| formula | symmetry | system | lab value | functional | remark | result |
|---|---|---|---|---|---|---|
| Zr2Nb2AlGa | P4/nmm | - | - | PBEsol | - | density of states N(E) averaged over approximately E_F ± 0.4 eV 0.844 states/eV per atom |
| CaAl2Si2 | P-3m1 | - | - | r2SCAN + spin-orbit coupling | The undoped crystal's own electrons and holes change the coefficient by 10 μV/K or more up to 10²⁰ per cm³ at 300 K, up to 10²⁰ at 600 K and up to 10²¹ at 900 K, and the second set's often at heavier doping and lower temperature too. Those values, of which some even have their sign reversed, hang on the overlap, and on giving electrons and holes the same relaxation time. r2SCAN can close a real gap. HSE06 gives these bands no gap | intrinsic electrical conductivity divided by the relaxation time at 300 K 37 ×10¹⁸ per Ω m s; intrinsic electrical conductivity divided by the relaxation time at 600 K 43 ×10¹⁸ per Ω m s; intrinsic electrical conductivity divided by the relaxation time at 900 K 51 ×10¹⁸ per Ω m s |
| ZrAuIn | F-43m | - | - | r2SCAN | signs depend on the cell's orientation | Pockels coefficient r41 3.70 pm/V |
| CsNH2SO3 | P21/c | - | - | r2SCAN | - | mean on-site interatomic force constant (IFC) for Cs 32 N/m; mean on-site interatomic force constant (IFC) for N 695 N/m; mean on-site interatomic force constant (IFC) for H 259 N/m; mean on-site interatomic force constant (IFC) for S 1219 N/m; mean on-site interatomic force constant (IFC) for O 363 N/m |
| Sr3Pd8Au | C2/m | neutral strontium on the palladium site (7-fold site), 36-site supercell, all Δμ = 0 relative to the elemental phases | - | r2SCAN+SOC | doubtful: it includes the strain energy of another functional's geometry | E_form 0.77 eV |
| BaSrSi | F-43m | - | - | HSE06 | - | calculated bandgap 0.58 eV |
| SrIn2As2O7 | R32 | - | - | r2SCAN | - | effective hole mass parallel to the ab plane 4.8 mₑ; m_h* (∥ c) 3.1 mₑ |
| Ca12Be17O29 | F-43m | - | - | r2SCAN | - | mean on-site interatomic force constant (IFC) for Ca 152 N/m; mean on-site interatomic force constant (IFC) for Be 286 N/m; mean on-site interatomic force constant (IFC) for O 247 N/m |
| Zr8Co2N | C2/m | (201) surface, ending in 2 Zr over Zr | - | r2SCAN | - | E_vac − E_F 4.04 eV |
| Ba2Sr2P2O | I4/mmm | (100) surface, 4.8 Å film | - | r2SCAN | - | average distance from each atom to its closest neighbor 2.777 angstrom; slab thickness between the outermost nuclei 3.516 angstrom; min. internuclear distance 2.403 angstrom |
| In2Te5(II) | - | - | - | r2SCAN+rVV10 | - | electron effective mass along b 0.32 mₑ; electron effective mass along the a axis 0.59 mₑ; conduction-band effective mass normal to the (001) plane 1.7 mₑ |
| CsKCN2 | Cm | - | - | r2SCAN | - | cesium electric field gradient (V_zz) -5.67 ×10²¹ V/m²; η_Q(Cs) 0.94; Cs NQCC (absolute value) 0.470 MHz; position of the highest-frequency peak in the cesium NQR spectrum 0.091 MHz; potassium electric field gradient (V_zz) 0.78 ×10²¹ V/m²; η_Q(K) 0.83 |
| 2H-TaS2 | P63/mmc | biaxially strained by +3% in the (0001) plane, cell otherwise fixed | - | rev-vdW-DF2 | - | minimum optical phonon frequency ω_min at the Γ point (imaginary modes negative) 24.71 cm^-1 |
| LaTa7O19 | P-6c2 | - | - | r2SCAN shifted to the HSE06 gap | - | index of refraction at 589 nm for light polarized perpendicular to the c-axis 2.19; c-axis refractive index at 589 nm 2.27 |
| AgNaIn2Se4 | I-42m | - | - | PBEsol | - | minimum optical phonon frequency ω_min at the Γ point (imaginary modes negative) 33.09 cm^-1 |
| SnSe | P21/m | - | SnSe (Pnma): electronic permittivity = 18 (single crystal, along b, 295 K, far-infrared reflectance); SnSe (orthorhombic distorted rock salt, Pnma): refractive index = 3.9 (300 K) | HSE06 | - | optical dielectric constant 16.5; refractive index 4.06; optical birefringence 0.512; reflectance in the transparent region below the gap 0.366; clamped-ion polarisability 10.7 Å³ per formula unit |